DFT results

compound & symmetry & theory & result & experiment \\
\hline
MgCuAl2 & Cmcm & GGA-PBEsol & ΔH_f -0.18 eV atom⁻¹ & formation enthalpy = -63.22 kJ/mol \\
BaMnSbF & R3̄m & GGA-PBE & net magnetic moment μ 0.00 μB per atom & - \\
AgSn₄Te₄I & P3m1 & r2SCAN+rVV10 & ΔH_f -0.26 eV atom⁻¹ & - \\
HfZrN2 & P-6m2 & GGA-PBE & lowest Γ-point phonon frequency excluding acoustic modes (imaginary reported as negative) 146.2 cm⁻¹ & - \\